[r²SCAN] Y2HfRh3 in P-3m1 (remark: metallic, and in good metals electrons carry most of the heat): B/G = 4.21, longitudinal wave speed cL = 4.30 km s⁻¹, speed of sound (transverse waves) = 1.83 km s⁻¹, Debye-averaged speed of sound = 2.06 km s⁻¹, Debye temperature θD = 230 K, minimum lattice thermal conductivity = 0.62 W/mK
[r²SCAN] SrTiO3 in P21/m, no. 11: B/G = 2.27, longitudinal wave speed cL = 5.72 km s⁻¹, speed of sound (transverse waves) = 3.01 km s⁻¹, Debye-averaged speed of sound = 3.37 km s⁻¹, Debye temperature θD = 395 K, minimum lattice thermal conductivity = 1.0 W/mK [experimental value: SrTiO3 (Pm-3m): Debye temperature = 515 K (from heat capacity below 9 K, on a single crystal); SrTiO3 (perovskite, Pm-3m): longitudinal speed of sound = 8.03 km/s (isotropic aggregate), transverse speed of sound = 4.778 km/s (298 K, Hill average of single-crystal elastic constants, ultrasonic pulse)]
[r²SCAN] MgHfAu2 in Fm-3m, no. 225 (remark: metallic, and in good metals electrons carry most of the heat): B/G = 3.58, longitudinal wave speed cL = 3.70 km s⁻¹, speed of sound (transverse waves) = 1.67 km s⁻¹, Debye-averaged speed of sound = 1.88 km s⁻¹, Debye temperature θD = 213 K, minimum lattice thermal conductivity = 0.56 W/mK
[r²SCAN] CsGaHP3O10 in P2/c, no. 13: B/G = 1.97, longitudinal wave speed cL = 4.94 km s⁻¹, speed of sound (transverse waves) = 2.72 km s⁻¹, Debye-averaged speed of sound = 3.03 km s⁻¹, Debye temperature θD = 370 K, minimum lattice thermal conductivity = 0.97 W/mK
[r²SCAN] Ag2ZnF6 in P21/c, no. 14: B/G = 3.60, longitudinal wave speed cL = 3.60 km s⁻¹, speed of sound (transverse waves) = 1.62 km s⁻¹, Debye-averaged speed of sound = 1.83 km s⁻¹, Debye temperature θD = 223 K, minimum lattice thermal conductivity = 0.64 W/mK
[r²SCAN] Zr3Pt3As4 in I-43d, no. 220: B/G = 3.43, longitudinal wave speed cL = 4.53 km s⁻¹, speed of sound (transverse waves) = 2.07 km s⁻¹, Debye-averaged speed of sound = 2.34 km s⁻¹, Debye temperature θD = 263 K, minimum lattice thermal conductivity = 0.69 W/mK
[r²SCAN] LaMgCuSi2 in I-4m2, no. 119 (remark: metallic, and in good metals electrons carry most of the heat): B/G = 1.54, longitudinal wave speed cL = 5.70 km s⁻¹, speed of sound (transverse waves) = 3.36 km s⁻¹, Debye-averaged speed of sound = 3.72 km s⁻¹, Debye temperature θD = 415 K, minimum lattice thermal conductivity = 0.97 W/mK
[r²SCAN] TaW8Mo3 in C2/m, no. 12 (remark: metallic, and in good metals electrons carry most of the heat): B/G = 2.07, longitudinal wave speed cL = 5.40 km s⁻¹, speed of sound (transverse waves) = 2.93 km s⁻¹, Debye-averaged speed of sound = 3.27 km s⁻¹, Debye temperature θD = 386 K, minimum lattice thermal conductivity = 0.99 W/mK
[r²SCAN] Ca4BiAsO in I4mm, no. 107: B/G = 1.37, longitudinal wave speed cL = 4.80 km s⁻¹, speed of sound (transverse waves) = 2.92 km s⁻¹, Debye-averaged speed of sound = 3.22 km s⁻¹, Debye temperature θD = 329 K, minimum lattice thermal conductivity = 0.69 W/mK
[r²SCAN] Ta4NiGa in P4/mcc, no. 124 (remark: metallic, and in good metals electrons carry most of the heat): B/G = 1.61, longitudinal wave speed cL = 5.17 km s⁻¹, speed of sound (transverse waves) = 3.01 km s⁻¹, Debye-averaged speed of sound = 3.34 km s⁻¹, Debye temperature θD = 394 K, minimum lattice thermal conductivity = 0.98 W/mK
[r²SCAN] Y2Sc3Sn4 in P21/c, no. 14 (remark: metallic, and in good metals electrons carry most of the heat): B/G = 1.62, longitudinal wave speed cL = 4.79 km s⁻¹, speed of sound (transverse waves) = 2.78 km s⁻¹, Debye-averaged speed of sound = 3.09 km s⁻¹, Debye temperature θD = 314 K, minimum lattice thermal conductivity = 0.67 W/mK
[r²SCAN] Ni2AlSi2 in P-3m1 (remark: metallic, and in good metals electrons carry most of the heat): B/G = 2.67, longitudinal wave speed cL = 6.92 km s⁻¹, speed of sound (transverse waves) = 3.46 km s⁻¹, Debye-averaged speed of sound = 3.88 km s⁻¹, Debye temperature θD = 498 K, minimum lattice thermal conductivity = 1.4 W/mK
[r²SCAN] La3Cu4P4O2 in I4/mmm, no. 139 (remark: metallic, and in good metals electrons carry most of the heat): B/G = 1.93, longitudinal wave speed cL = 5.10 km s⁻¹, speed of sound (transverse waves) = 2.82 km s⁻¹, Debye-averaged speed of sound = 3.15 km s⁻¹, Debye temperature θD = 365 K, minimum lattice thermal conductivity = 0.91 W/mK
[r²SCAN] La6CoSn2 in Fm-3m, no. 225 (remark: metallic, and in good metals electrons carry most of the heat): B/G = 1.73, longitudinal wave speed cL = 3.26 km s⁻¹, speed of sound (transverse waves) = 1.86 km s⁻¹, Debye-averaged speed of sound = 2.07 km s⁻¹, Debye temperature θD = 196 K, minimum lattice thermal conductivity = 0.39 W/mK
[r²SCAN+rVV10] Mn3RhTe8 in R-3m, no. 166 (remark: metallic, and in good metals electrons carry most of the heat): B/G = 2.67, longitudinal wave speed cL = 2.69 km s⁻¹, speed of sound (transverse waves) = 1.34 km s⁻¹, Debye-averaged speed of sound = 1.51 km s⁻¹, Debye temperature θD = 150 K, minimum lattice thermal conductivity = 0.34 W/mK
[r²SCAN] Mg3CuAg4 in I4/mmm, no. 139 (remark: metallic, and in good metals electrons carry most of the heat): B/G = 3.00, longitudinal wave speed cL = 4.08 km s⁻¹, speed of sound (transverse waves) = 1.96 km s⁻¹, Debye-averaged speed of sound = 2.20 km s⁻¹, Debye temperature θD = 255 K, minimum lattice thermal conductivity = 0.67 W/mK